Calculated properties

r2SCAN gives CaY3Zn2 in P4/mmm a Ca 3d partial density of states at the Fermi level per eV per Ca atom of 0.69, an Y 4d partial density of states at the Fermi level per eV per Y atom of 1.28 and a Zn 3d partial density of states at the Fermi level per eV per Zn atom of 0.021.
r2SCAN gives V2RhC in R-3m a ρ × λ (worst axis) of 21.0 ×10⁻¹⁶ Ω m².
r2SCAN gives a neutral missing lead atom in Pb2CdSnSe4 in R-3m (32-atom cell, from the pure elements) a formation energy E_f of 1.5 eV.
r2SCAN gives MgZr3Ti2 in P4/mmm a Zr 4d partial density of states at the Fermi level per eV per Zr atom of 0.92 and a Ti 3d partial density of states at the Fermi level per eV per Ti atom of 1.01.
HSE06 gives Tl3TmSc2Te6 in C2/m (remark: 4f levels left out) a computed bandgap energy of 0.7 eV.
r²SCAN+rVV10 gives RbNa2AcI6 in R3 a computed min. direct gap of 4.42 eV and a computed E_g^SOC of 4.08 eV.
r2SCAN gives L12 ScAl3 in Pm-3m a bulk modulus B_0 of 94 GPa. In experiments on it, the bulk modulus is 99 GPa (L1_2, 298 K).
r2SCAN gives NaCaMgAlSi4O12 in C2 a theoretical density of 3.31 g/cm^3, a formation energy with respect to competing phases of 3 meV per atom and a cohesive energy per atom of 6.16 eV per atom.
r2SCAN predicts that Ba2La2O5 in Pnma has a theoretical density of 5.63 g/cm^3, a formation energy with respect to competing phases of 70 meV per atom and a cohesive energy per atom of 6.12 eV per atom.
r²SCAN+SOC gives hole carriers in KBaPO4 in Pnma (remark: The holes are so heavy that they may hop rather than move in bands, which the calculation assumes) a maximum power factor per unit relaxation time (PF/τ) at room temperature of 14 ×10¹⁰ W/(m K² s), a maximum power factor per unit relaxation time (PF/τ) at 600 K of 16 ×10¹⁰ W/(m K² s) and a maximum power factor per unit relaxation time (PF/τ) at 900 K of 15 ×10¹⁰ W/(m K² s).
r2SCAN predicts that SrPd2Au4 in I4/mmm has a reflectivity at 450 nm of 50 %, a reflectivity at 550 nm of 53 %, a reflectivity at 633 nm of 59 % and a reflectivity at 650 nm of 59 %.
r2SCAN predicts that ZrNi6Al in P4/mmm has a mean Bader effective charge Q_B of Zr of 1.58 e, a mean Bader effective charge Q_B of Ni of -0.59 e and a mean Bader effective charge Q_B of Al of 1.98 e.
r²SCAN+rVV10 gives SmRh (110) on top of Mo (110), coincidence cell 2 a work of separation of 3.35 J/m², a minimum interfacial distance of 2.48 Å and a V_CPD of -1.17 eV.
r²SCAN with HSE06 band edges gives a missing calcium atom in CaTi2O5 in Pbam (in the growth that favours it most) (remark: further charges may be stable) a formation energy at the VBM for charge state +1 of 2.41 eV, a formation energy at the VBM for charge state 0 of 3.74 eV and a formation energy at the VBM for charge state -2 of 6.52 eV.
r2SCAN gives CaRuO4 in P-1 an energy separation to the next valence band of the same spin of 0.00 eV.
r2SCAN predicts that a neutral rubidium self-interstitial in Rb2SeCl6 in Fm-3m (36-atom cell) has a maximum host-atom displacement of 1.989 Å.
r²SCAN+rVV10 predicts that amorphous Si36Al35Ti22P7 oxide (remark: a learned potential made the glass) has a harmonic lattice specific heat C_V at 100 K of 0.256 J g⁻¹ K⁻¹, a harmonic lattice specific heat C_V at 150 K of 0.410 J g⁻¹ K⁻¹, a harmonic lattice specific heat C_V at 200 K of 0.538 J g⁻¹ K⁻¹, a harmonic lattice specific heat C_V at 250 K of 0.644 J g⁻¹ K⁻¹, a harmonic lattice specific heat C_V at room temperature of 0.729 J g⁻¹ K⁻¹ and a harmonic lattice specific heat C_V at 400 K of 0.854 J g⁻¹ K⁻¹.
HSE06 gives germanium incorporated on the gallium sublattice paired with zinc incorporated on the gallium sublattice in β-Ga2O3 in C2/m a binding energy E_b (Fermi level at the host's own trapped hole's level, positive means attraction) of -0.14 eV, a binding energy E_b (E_F = E_v + E_g/2, positive means attraction) of 0.51 eV, a binding energy E_b (n-type limit, E_F = E_c, positive means attraction) of 0.51 eV and a binding energy E_b (neutral pair from neutral constituents, positive means attraction) of 3.72 eV.
r2SCAN predicts that As in place of Si at the interface of Pt2Si(001) on Si(001) (0.84×10¹⁴ per cm²) (remark: the Fermi level reaches a band edge; an idealized interface; this method failed its lab check) has an electron Schottky barrier height shift, doped minus undoped of -0.21 eV.
r²SCAN+SOC predicts that BaCu2S2 in I4/mmm (remark: The undoped crystal's own electrons and holes change the coefficient by 10 μV/K or more up to 10¹⁸ per cm³ at 600 K and up to 10¹⁹ at 900 K, and the second set's often at heavier doping and lower temperature too. Those values, of which some even have their sign reversed, hang on the gap, and on giving electrons and holes the same relaxation time. r2SCAN usually makes a gap too narrow. HSE06 gives these bands a gap of 1.45 eV) has an undoped Seebeck coefficient at 600 K in the density-of-states scattering model of -607 uV/K and an undoped Seebeck coefficient at 900 K in the density-of-states scattering model of -411 uV/K.
r²SCAN+rVV10 predicts that K2MnS2 in Ibam has a mean phonon frequency ⟨ω⟩ for K atoms of 117 cm⁻¹, a mean phonon frequency ⟨ω⟩ for Mn atoms of 175 cm⁻¹ and a mean phonon frequency ⟨ω⟩ for S atoms of 201 cm⁻¹.
LDA predicts that sperrylite (PtAs2) has a formation enthalpy of -0.6 eV per atom. In the lab, it shows a formation enthalpy of -175.7 kJ/mol (powder, 298 K, torsion effusion decomposition pressures).
r²SCAN with HSE06 band edges gives phosphorus incorporated on the silicon sublattice in K2NiF4-type Ca2SiO4 in I4/mmm (in the growth that favours it most) (remark: further charges may be stable) a formation energy at the VBM for charge state +1 of -1.03 eV and a formation energy at the VBM for charge state -1 of 8.85 eV.
r2SCAN predicts that CaRhPdGe2 in I-4m2 has a germanium 4p occupation number per atom of 3.1 and a centroid of the occupied Ge 4p PDOS (E_F = 0) of -3.61 eV.
PBEsol gives a neutral plutonium-on-nickel antisite defect in PuNi2Si2 in I4/mmm (40-atom cell) an average DOS within approximately ±0.4 eV of the Fermi level of 1.648 states/eV per atom, a spin polarisation in the vicinity of the Fermi level of 10.59 %, a net spin magnetic moment per cell of 4.976 μ_B and a maximum local spin moment of 4.728 μ_B.
r²SCAN with hybrid band edges gives a-Al0.5Hf0.5O1.27N0.32 on a GaN substrate (remark: a learned potential made the glass) a VBO (hole barrier) of 0.541 eV.
r²SCAN+rVV10 with HSE06 band edges predicts that promethium incorporated on the mercury sublattice in ordered Hg0.5Zn0.5Se in Pna2_1 (remark: 4f levels left out) has a trap level E_t − E_v (+1/0) of 1.06 eV and a trap depth E_c − E_t (+1/0) of 0.01 eV.
r²SCAN+SOC gives electron transport in antiferroelectric NaCN in Pmmn a thermopower at 600 K for a doping level of 1e+18 cm⁻³ of -813 uV/K, a thermopower at 600 K for a doping level of 1e+19 cm⁻³ of -614 uV/K, a thermopower at 600 K for a doping level of 1e+20 cm⁻³ of -416 uV/K and a thermopower at 600 K for a doping level of 1e+21 cm⁻³ of -218 uV/K.
PBEsol gives Ta5V in P4/mmm (-1.5% uniaxial strain along [110]) a lowest ω_opt(Γ) (< 0 if imaginary) of 55.27 cm⁻¹.
HSE06 gives Zr2Ta3Cr in R-3m (+2.4% uniaxial strain along [1-100], other dimensions held) an average DOS within approximately ±0.2 eV of the Fermi level of 0.750 states/eV per atom.
HSE06 gives LaNiSb in P-6m2 a computed bandgap energy of 0.0 eV.
r2SCAN gives V6Fe5Ni in Immm a net magnetization of 0.089 T and a spin polarization P at the Fermi energy of 3 %.